Computed values

- CaSrSi(110) slab (#216), 12.9 Å film: DFT-PBEsol surface electron affinity 2.86 eV
- CoSr₂SbN (#123): DFT (r2SCAN) volume 23.1 Å³/atom
- hexagonal lanthanum hydroxide (#176), conduction electrons: HSE06 with spin–orbit coupling Seebeck coefficient at 600 K (doping 1e+18 per cm³) -519 μV/K, Seebeck coefficient at 600 K (doping 1e+19 per cm³) -323 μV/K, Seebeck coefficient at 600 K (doping 1e+20 per cm³) -143 μV/K, Seebeck coefficient at 600 K (doping 1e+21 per cm³) -36 μV/K
- Zn₂Y₂AsSbO₂ (#99), on the lattice of La2Zn2AsSbO2: hybrid DFT (HSE06) calculated band gap 0.98 eV
- SnAgLa₆ (#139): DFT (r2SCAN) shear modulus 16.5 GPa, Young's modulus 43.4 GPa, Poisson ratio 0.31, density 6.75 g/cm³, hydrostatic bulk modulus 38.8 GPa, universal anisotropy index 0.30
- Nb₂LaO₆ (#12): DFT (r2SCAN) permittivity at 633 nm (ε1) 4.3, permittivity at 633 nm (ε2) 2.5
- Al₂Ta (#141): HSE06, intrinsic part, bands filled at 300 K spin Hall conductivity in HSE06 69 ħ/e S/cm, spin Hall conductivity in HSE06 with the spin along its own flow 22 ħ/e S/cm
- Sn₃Au₄PdSr₂ (#115): DFT (r2SCAN) reflectance (450 nm) 56 %, reflectance (550 nm) 57 %, reflectance (633 nm) 58 %, reflectance (650 nm) 58 %
- Sr₃Se₂S (#9), temperature: 300, grain: 20, mass of: Sr, mass: 24.3: Boltzmann equation in r2SCAN+rVV10, with Sr's mass set to 24.3 share of the heat-carrying phonons' scattering that is by four-phonon collisions at 300 K by the Boltzmann equation in r2SCAN, with one element's mass changed 8.1 %, free path beyond which half of the heat is carried at 300 K by the Boltzmann equation in r2SCAN, with one element's mass changed 13.3 nm, lattice thermal conductivity along a at 300 K by the Boltzmann equation in r2SCAN, with one element's mass changed 2.31 W/(m K), lattice thermal conductivity along b at 300 K by the Boltzmann equation in r2SCAN, with one element's mass changed 2.05 W/(m K), lattice thermal conductivity along c at 300 K by the Boltzmann equation in r2SCAN, with one element's mass changed 2.39 W/(m K), mean lattice thermal conductivity in grains of 20 nm at 300 K by the Boltzmann equation in r2SCAN, with one element's mass changed 1.27 W/(m K)
- Nb2Ni2GeSi (Pmc21): DFT-PBEsol lowest optical phonon at the zone centre (negative if imaginary) 91.87 cm⁻¹
- Cu2CdSiTe2S2 (C2): r2SCAN+rVV10 magnetic moment 0.00 μB/atom
- InIrSr (#12): DFT (r2SCAN) interband ε2 (0.5 eV) 35, interband ε2 (0.75 eV) 22, interband ε2 (1 eV) 19, interband ε2 (1.25 eV) 16, interband ε2 (1.5 eV) 15, interband ε2 (2 eV) 18
- Sn₂InCuPt₂Hf₃(001) slab (#44): DFT (r2SCAN) (remark: may be polar) surface energy 1.92 J/m2
- C₁₄H₁₄N₄O₄ (#2): r2SCAN+D3(BJ) volume 9.1 Å³/atom [measured: volume 9.93 Å³/atom (298 K, diffraction)]
- Au₃CaSi (#129): DFT (r2SCAN) absorption of a small sphere in water (400 to 700 nm) 26 μm²/μm³, absorption of a small sphere in water (700 to 1350 nm) 6.0 μm²/μm³
- KBaPSe4 (Pnma): r2SCAN+rVV10 shifted to the HSE06 gap refractive index at 589 nm (along a) 2.29, refractive index at 589 nm (along b) 2.45, refractive index at 589 nm (along c) 2.34
- MgTa2O4 (Pm), no spin: DFT (r2SCAN) volume 11.9 Å³/atom
- PdCo₄ (#166): PBEsol+DMFT largest lasting moment of a d shell in the paramagnet 1.200 μB, largest instantaneous moment of a d shell 1.754 μB, mass enhancement of the quasiparticles 2.879
- Ti3Mn8Al (P3m1): DFT (r2SCAN) shear modulus 82.1 GPa, Young's modulus 180 GPa, Poisson ratio 0.10, density 6.04 g/cm³, hydrostatic bulk modulus 74.6 GPa, universal anisotropy index 0.05
- OsRb₄O₄ (#87): DFT (r2SCAN) electron mass (in the ab plane) 19 m_e
- PdRh₆Nb₅ (#71): DFT (r2SCAN) electrons per atom (filled shells, Nb 4d) 4.1, band centre from the Fermi level (filled shells, Nb 4d) -2.61 eV, electrons per atom (filled shells, Rh 4d) 8.2, band centre from the Fermi level (filled shells, Rh 4d) -2.94 eV, electrons per atom (filled shells, Pd 4d) 9.1, band centre from the Fermi level (filled shells, Pd 4d) -3.62 eV
- CdCuO₂ (#88): r2SCAN+U calculated least direct gap 1.02 eV
- AlBa₂Ge₃ (#69): DFT (r2SCAN) reflectance (450 nm) 39 %, reflectance (550 nm) 43 %, reflectance (633 nm) 34 %, reflectance (650 nm) 33 %
- Heusler MnCo₂Sb (#225): PBEsol+DMFT at 600 K with a fixed double counting, paramagnetic paramagnet's gap by DMFT 0.0 eV, largest instantaneous local moment along one axis by DMFT 3.73 μB, paramagnet's largest lasting local moment along one axis by DMFT 3.60 μB
- Bi₂MoTi₈ (#12): DFT (r2SCAN) resistivity times mean free path along worst axis 47.0 ×10⁻¹⁶ Ω m²
- brownmillerite AlMnSr₂O₅: r2SCAN+U bulk modulus 130 GPa
- CsTlSnS3 (P-1), 119Sn Mössbauer spectrum: r2SCAN+rVV10 isomer shift against CaSnO3 or SnO2 (Sn) 1.33 mm/s, quadrupole splitting (Sn) -1.14 mm/s, field gradient Vzz (Sn) 12.6 ×10²¹ V/m², field gradient's asymmetry (Sn) 0.77
- NaHS3 (P21): DFT (r2SCAN) electron density of states mass 1.9 m_e, effective density of conduction states at 300 K 6.7e+19 per cm³, distance to the next conduction band 0.02 eV, hole mass 2.6 m_e, hole density of states mass 4.4 m_e, effective density of valence states at 300 K 2.3e+20 per cm³
- AlSbAs2 (Pnma), (001) surface: r2SCAN+rVV10 surface ionization energy 4.93 eV
- ZrCr2 (I41/amd): DFT (r2SCAN) calculated band gap 0.00 eV
- Sc4InN5 (I4/m): DFT (r2SCAN) volume 11.6 Å³/atom
- CdI2-type silicon disulfide (#164), +3% biaxial strain in the (0001) plane: rVV10 lowest optical phonon at the zone centre (negative if imaginary) 218.4 cm⁻¹